- ScHf<sub>2</sub>Ti<sub>3</sub>N<sub>6</sub> (space group C2/m): r²SCAN volume per atom 10.5 Å3/atom
- LaPd<sub>9</sub>Au<sub>3</sub> (space group C2/m): r²SCAN volume per atom 17.3 Å3/atom
- BaCuAlP<sub>2</sub> (space group Cmme): r²SCAN volume per atom 22.4 Å3/atom
- Ta<sub>2</sub>V<sub>0.25</sub>Co<sub>0.75</sub>O<sub>6</sub> (space group P4<sub>2</sub>/mnm), disordered solid solution: r2SCAN+U volume per atom 11.5 Å3/atom
- Sr<sub>5</sub>GaSi<sub>2</sub> (space group I4/mcm): r²SCAN volume per atom 33.6 Å3/atom
- YRh<sub>2</sub>Sn (space group I4/mmm): AM05 volume per atom 17.5 Å3/atom
- SrNi<sub>3</sub>Si<sub>2</sub> (space group P6/mmm): PBEsol volume per atom 14.5 Å3/atom
- Ta<sub>2</sub>W<sub>3</sub>N<sub>5</sub> (space group Amm2), at 10 GPa: r²SCAN volume per atom 10.2 Å3/atom
- KMnS<sub>2</sub> (space group Pnma): r²SCAN volume per atom 23.1 Å3/atom
- ZnRh<sub>2</sub>In (space group Fm-3m): SG4 volume per atom 14.7 Å3/atom
- Ba<sub>3</sub>Nb<sub>2</sub>O<sub>7</sub> (space group I4/mmm): r²SCAN volume per atom 15.1 Å3/atom
- Ti<sub>8</sub>NiAu<sub>3</sub> (space group P4/mmm): r²SCAN volume per atom 16.4 Å3/atom
- 2H-tungsten ditelluride (space group P6<sub>3</sub>/mmc): r2SCAN+D4 volume per atom 25.9 Å3/atom
- CoIn<sub>2</sub> (space group Fddd), at 7.5 GPa: PET-OMat-S (machine-learned potential) volume per atom 17.3 Å3/atom; vs observed: CoIn2 (Fddd) at ambient pressure: volume = 18.46 Å³/atom (diffraction)
- MnTeS<sub>2</sub> (space group R-3m): r²SCAN (remark: doubtful) volume per atom 22.1 Å3/atom
- TiSn<sub>3</sub>S<sub>3</sub>Se<sub>5</sub> (space group P3m1): optPBE-vdW volume per atom 25.4 Å3/atom